Computed values

compound & space group & case & theory & remark & result & lab value \\
\hline
YAg6Si2 & P4/mmm & - & r2SCAN & metallic, and in good metals electrons carry most of the heat & bulk over shear modulus 2.91; longitudinal sound speed 4.30 km/s; transverse sound speed 2.09 km/s; mean sound speed 2.35 km/s; Debye temperature 267 K; minimum lattice thermal conductivity 0.69 W/(m K) & - \\
orthorhombic Ca₅Sb₄ & Cmce & - & r2SCAN+rVV10 & - & states at the Fermi level 0.054 per eV per atom & - \\
tetragonal Au₂Ca₂Pb & P4/mbm & - & r2SCAN & - & states at the Fermi level per eV per atom of its element (Ca 3d) 0.28; states at the Fermi level per eV per atom of its element (Au 5d) 0.039; states at the Fermi level per eV per atom of its element (Pb 6s) 0.036; states at the Fermi level per eV per atom of its element (Pb 6p) 0.56 & - \\
tetragonal Cl₂CsF₂K & I4mm & - & r2SCAN shifted to the HSE06 gap & - & refractive index at long wavelengths 1.64; electronic permittivity 2.70; refractive index at 589 nm 1.68; birefringence at long wavelengths 0.462; birefringence at 589 nm 0.531; onset of direct absorption at 1 per μm 4.65 eV & - \\
orthorhombic CdF₇HfRb & Cmcm & - & r2SCAN shifted to the HSE06 gap & - & refractive index at 589 nm (along a) 1.50; refractive index at 589 nm (along b) 1.49; refractive index at 589 nm (along c) 1.49 & - \\
YAgSe2 & P-421m & - & r2SCAN with spin–orbit coupling & - & valence spin splitting 0.00 meV; valence spin splitting coefficient α 0.09 eV Å; conduction spin splitting 0.00 meV & - \\
orthorhombic AgNi₂Pt₄ & Imm2 & - & EAM (force field) & - & bulk modulus 220 GPa & - \\
LaMg2In2 & I4/mmm & - & r2SCAN & - & quadrupole coupling size (Mg) 3.32 MHz; highest NQR line (Mg) 0.996 MHz; field gradient Vzz (In) 2.24 ×10²¹ V/m²; field gradient's asymmetry (In) 0.00; quadrupole coupling size (In) 41.9 MHz; highest NQR line (In) 6.98 MHz & - \\
Zr2Au4Al3 & Cmce & - & r2SCAN & - & site moments (Zr) 0.22 μB & - \\
monoclinic AlGaO₈P₂ & C2 & - & HSE06 & - & calculated band gap 7.0 eV & - \\
rhombohedral Mg & R3̄m & - & r2SCAN & - & energy of formation 0.0 eV/atom & - \\
A15 GeMo₃ & - & - & r2SCAN-L & - & density of states within about 0.4 eV of the Fermi level 0.513 states/eV per atom & - \\
trigonal Pt₃SSe₃Te₂ & P3m1 & - & rev-vdW-DF2 & - & energy of formation -0.4 eV/atom & - \\
CuAu-ordered CuInS₂ & - & +1% isotropic strain within the (100) plane & TPSSh & - & volume 22 Å³/atom & unstrained CuInS2 (I-42d): volume = 21.04 Å³/atom (diffraction) \\
tetragonal Bi₃I₂Nd₂O₈Sb & I4mm & - & SevenNet-0 (machine-learned potential) & - & volume 19 Å³/atom & - \\
rutile HfO₂ & P4₂/mnm & under biaxial strain of +2% in the (001) plane, other dimensions fixed & HSE06+BSE & - & binding energy of the lowest direct exciton 0.430 eV; refractive index at 589 nm with excitons 2.155 & unstrained HfO2 (phase not stated): refractive index = 1.95 (infrared) \\